First-principles data

Re$_2$Os$_2$Ir (space group Cmcm, no. 63) by DFT (r2SCAN) -> crystal density 22.03 g/cm3, decomposition energy ΔE$_d$ (compound minus competing phases) -4 meV per atom, cohesive energy 7.88 eV/atom, total DOS at the Fermi energy 0.52 per eV per atom
SiAs$_2$S$_5$ (space group P$\bar{4}$2$_1$m, no. 113) by r2SCAN+D4 -> volume per atom 27.3 Å^3/atom
Mg$_3$PbO (space group Pm$\bar{3}$m, no. 221) by anisotropic Eliashberg theory in PBEsol -> T$_c$ obtained by solving the anisotropic Eliashberg equations 0.0 K
K$_2$CoH$_5$ (space group Immm, no. 71) by DFT (r2SCAN) -> heat of formation -0.12 eV/atom
cubic stannous telluride by DFT-LDA -> volume per atom 30.4 Å^3/atom; vs expt.: volume 31.11 Å³/atom (diffraction)
Ca4S3O (space group Pm-3m) by PET-MAD-S 1.6 (machine-learned potential) -> VRH shear modulus G 47.53 GPa, E$_{Hill}$ 114.8 GPa, highest Gamma-point phonon wavenumber of the calculated cell 298.9 1/cm, VRH Poisson's ratio 0.208, polycrystalline P-wave velocity 6.960 km s⁻¹, polycrystalline shear wave velocity 4.226 km s⁻¹
AlSbTe (space group Pnma, no. 62) by DFT (r2SCAN) -> magnetization M 0.00 μB/atom
hexagonal diamond Sn (space group P63/mmc) by DFT (PBE) (remark: doubtful) -> near-Fermi-level density of states (DOS, window half-width ≈ 0.2 eV) 0.051 states/eV per atom